YSc3(BO3)4 (R32)
functional: r²SCAN shifted to the HSE06 gap
direct absorption edge (α = 1 μm⁻¹): 6.82 eV
calculated absorption threshold measured from the band-gap energy: 0.24 eV
direct absorption edge (α = 10 μm⁻¹): 7.16 eV
coefficient of direct absorption for 589 nm light: 0.00 per μm
η_max of an ideal 0.5 μm thick solar cell (direct transitions only): 0.0 %

amorphous Ge45Ga17Se26Te12
functional: r²SCAN+rVV10
remark: a learned potential made the glass
specific heat capacity in the harmonic approximation at 100 K: 0.212 J/(g K)
specific heat capacity in the harmonic approximation at 150 K: 0.256 J/(g K)
specific heat capacity in the harmonic approximation at 200 K: 0.277 J/(g K)
specific heat capacity in the harmonic approximation at 250 K: 0.288 J/(g K)
specific heat capacity in the harmonic approximation at 300 K: 0.295 J/(g K)
specific heat capacity in the harmonic approximation at 400 K: 0.301 J/(g K)

Tb2FeGa8 (P4/mmm)
functional: r²SCAN
density of states at the Fermi energy: 0.32 per eV per atom

YAlO3 perovskite, yttrium-on-aluminum antisite defect
functional: r²SCAN with HSE06 band edges
remark: further charges may be stable
unpaired electron count at charge +1: 1
unpaired electron count at charge 0: 0.00
unpaired electron count at charge -1: 1
unpaired electron count at charge -4: 0.00

Y3Ag3Ga8 (Immm)
functional: r²SCAN
shear modulus μ: 50.3 GPa
Young's modulus: 127 GPa
ν: 0.26
mass per unit volume: 7.25 g/cm^3
bulk modulus under hydrostatic loading: 88.2 GPa
universal elastic anisotropy index: 0.29

NbO2 (I41/a)
functional: r²SCAN shifted to the HSE06 gap
RI (long-wavelength limit): 3.04
optical permittivity ε_opt: 9.25
589 nm refractive index: 3.52
Δn(λ → ∞): 0.276
Δn(589 nm): 0.180
direct absorption edge (α = 1 μm⁻¹): 1.60 eV
measured: NbO2 (low-temperature tetragonal, I41/a): electronic permittivity 7.4 (along c, 298 K, IR reflectance oscillator fit)

Sr2NiO4 (Fd-3m)
functional: r²SCAN
calculated E_g: 0.0 eV

delafossite CuAlO2 (R-3m)
functional: r²SCAN+rVV10
volume: 10 A^3/atom
measured: volume 10.04 Å³/atom (diffraction)

CdGaSbS (R3m)
functional: r²SCAN+rVV10 and r²SCAN
Frohlich constant for electrons: 0.185
binding energy of the electron polaron: 5.9 meV
electron-polaron mass m_pol: 0.11 mₑ
hole polaron coupling constant (Froehlich alpha): 0.335
h⁺ polaron binding energy: 11 meV
m* (hole polaron): 0.39 mₑ

Ta4NbMo (C2/m)
functional: r²SCAN
single-crystal elastic constant C11: 299 GPa
single-crystal elastic constant C12: 166 GPa
single-crystal elastic constant C13: 159 GPa
single-crystal elastic constant C22: 305 GPa
single-crystal elastic constant C23: 155 GPa
single-crystal elastic constant C33: 298 GPa

Sc6CrS8 (I4/mmm)
functional: r²SCAN
free-carrier plasma frequency: 4.29 eV
RMS Fermi velocity: 6.71 ×10⁵ m/s
ρ·λ: 18.9 ×10⁻¹⁶ Ω m²
smallest principal plasma frequency: 4.26 eV
ħω_p (max): 4.30 eV
resistivity × MFP along the best axis: 18.8 ×10⁻¹⁶ Ω m²

ordered Ba0.2Ca0.8Te (I4/mmm)
functional: r²SCAN+rVV10
volume: 35 A^3/atom

Rb2TeBr2Cl4 (I4/m)
functional: HSE06
calculated E_g: 2.9 eV

InGa2Cl7 (Pna21)
functional: r²SCAN+rVV10
m_h* along a: 1.3 mₑ
hole effective mass along the c axis: 2.9 mₑ
effective mass of holes in the b direction: 3.0 mₑ

AcScF6 (R-3), fluorine self-interstitial
functional: r²SCAN with HSE06 band edges
transition level ε(+/0) measured from the VBM: 1.19 eV
donor ionization energy (+/0): 7.85 eV
acceptor ionization energy (0/-): 2.34 eV
transition level ε(0/-) measured down from the CBM: 6.70 eV

Si/Ge0.34375Si0.65625 interface (substrate: Si0.75Ge0.25(001))
functional: HSE06 with spin–orbit coupling
conduction band offset of the second layer with respect to the first layer: 0.271 eV
valence band offset of the first layer with respect to the second layer: -0.236 eV
calculated band gap E_g of the first layer: 0.961 eV
calculated band gap E_g of the second layer: 0.996 eV